We ran PET-MAD-S 1.6 (machine-learned potential) on SbCuS2 in P3m1 and found that its formation energy is -0.26 eV per atom. Measurements on SbCuS2 (Pnma) find a formation enthalpy of -126.9 kJ/mol (powder, 298 K, EMF with a Cu+ solid electrolyte).
We ran r²SCAN on K2TeF6 in P-3 and found that its highest vibration at Γ, without the longitudinal shift is 513 cm⁻¹.
We ran r²SCAN on the cesium silver oxide Cs4Ag5O10 in P2/m and found that its share of O p in the states at the Fermi level is 79 %.
When laurionite (PbOHCl) is calculated with r²SCAN, the formation energy is -1.29 eV per atom. In the lab, PbOHCl (Pnma) shows a formation enthalpy of -110.1 kcal/mol, or -1.194 eV/atom (laurionite).
We ran PET-MAD-S 1.6 (machine-learned potential) on c-BP and found that its volume is 11.7 Å³ per atom. Experiment gives BP (F-43m) a volume of 11.68 Å³/atom (diffraction).
When the rhodium platinum lead antimonide RhPtPbSb in P3m1 is calculated with PBEsol with the coupling to phonons, the Sommerfeld coefficient γ is 7.06 mJ/(mol K²).
When cubic perovskite FeCaO3 is calculated with r²SCAN, the formation energy is -2.24 eV per atom.
We ran r²SCAN on NiSnSb2 in Immm and found that its formation energy is -0.11 eV per atom.
When K2TeI2Cl4 in C2/m is calculated with HSE06, the calculated band gap is 2.76 eV.
When NdFeO3 in Pnma is calculated with r2SCAN+U (remark: 4f levels left out), the calculated least direct gap is 2.69 eV. In the lab, it shows an optical gap of 2.06 eV (orthorhombic).
When AsGaSe2Te in R3m is calculated with LDA (remark: doubtful: it includes the strain energy of another functional's geometry), the formation energy is -0.18 eV per atom.
When CsCl-type MoTa (lattice parameters set to WMo values) is calculated with PBE, the bulk modulus is 284 GPa.